Simulation summary

Within r2SCAN meta-GGA, KNaSn2Br6 (No. 146) is found to have a V/N of 35.6 Å^3/atom.
Within r²SCAN+rVV10, Pb4Te3Se (R3m) is found to have a V/N of 33.4 Å^3/atom.
PbBr2 (P42/mnm) was studied in r²SCAN+rVV10, where its V/N equals 37.8 Å^3/atom. In experiments on PbBr2 (Pnma), the volume is 30.32 Å³/atom (diffraction).
D022 vanadium trialuminide ((001) in-plane biaxial strain of +3%) was studied in r2SCAN meta-GGA, where its V/N equals 15.1 Å^3/atom.